Crystal  Space group  Case  expt.  Method  Result
B₂AsSb  P4̄m2  biaxial ε∥ = +2.4%, (001) plane  -  DFT-PBEsol  a 3.616 Å; c 4.947 Å; ρ 5.604 g cm⁻³; average nearest-neighbor distance 2.165 Å; shortest bond length from B to its first coordination sphere 2.137 Å; longest B–X distance (X = first-shell neighbor) 2.247 Å
cristobalite-type BPO₄  I4̄  -  a = 4.33 Å (powder, X-ray diffraction), density = 2.802 g/cm³ (high-cristobalite type, X-ray density)  DFT-PBEsol  a 4.377 Å; c 6.674 Å; ρ 2.748 g cm⁻³; average nearest-neighbor distance 1.479 Å; shortest bond length from O to its first coordination sphere 1.467 Å; longest O–X distance (X = first-shell neighbor) 1.541 Å
LiInO₂  I4₁/amd  biaxial ε∥ = +2%, (001) plane  unstrained LiInO2 (I41/amd): a = 4.312, c = 9.342 Å (single crystal, diffraction)  DFT-PBEsol  a 4.426 Å; c 9.011 Å; ρ 5.785 g cm⁻³; average nearest-neighbor distance 2.167 Å; shortest bond length from In to its first coordination sphere 2.152 Å; longest In–X distance (X = first-shell neighbor) 2.215 Å
InAlO₃  R3m  biaxial ε∥ = -1.5%, (0001) plane  -  DFT-PBEsol  a 3.194 Å; c 18.15 Å; ρ 5.897 g cm⁻³; average nearest-neighbor distance 1.929 Å; shortest bond length from O to its first coordination sphere 1.844 Å; longest O–X distance (X = first-shell neighbor) 1.908 Å
CaMn₂Sb₂  P3̄m1  point defect Bi_Sb, on 1 of 12 sublattice sites  -  DFT-PBE  a 4.466 Å; c 7.480 Å; mean dopant–neighbour distance over the 4 closest atoms 2.799 Å; change in cell volume per atom 0.663 %
Ga3Al2Sb5  R3m  at 3 GPa  -  DFT-PBE  a 4.319 Å; c 52.84 Å; ρ 5.088 g cm⁻³; average nearest-neighbor distance 2.642 Å; shortest bond length from Ga to its first coordination sphere 2.637 Å; longest Ga–X distance (X = first-shell neighbor) 2.644 Å
cubic CsPbCl₃  Pm3̄m  -  a = 5.605 Å (perovskite, high-temperature form, above 47 C), density = 4.168 g/cm³ (cubic perovskite, 323 K, X-ray)  DFT-PBEsol  a 5.604 Å; ρ 4.212 g cm⁻³; average nearest-neighbor distance 3.034 Å; average bond length from Cl to its 2 closest atoms 2.802 Å
NaCl-type SnAs  -  -  a = 5.722 Å (powder XRD)  DFT-PBEsol  a 5.712 Å; ρ 6.901 g cm⁻³; average nearest-neighbor distance 2.856 Å